1. Au3Tm3Sb4 [I-43d]: r²SCAN static permittivity 32
2. orthorhombic FeDyO3: r2SCAN+U and HSE06 static permittivity 24 [measured: static permittivity 24.2 (along b, 2 K, LCR meter at 27 kHz)]
3. Sr2Ge [Fm-3m]: r²SCAN static permittivity 16
4. NaO [P63/mmc]: PBEsol static permittivity 7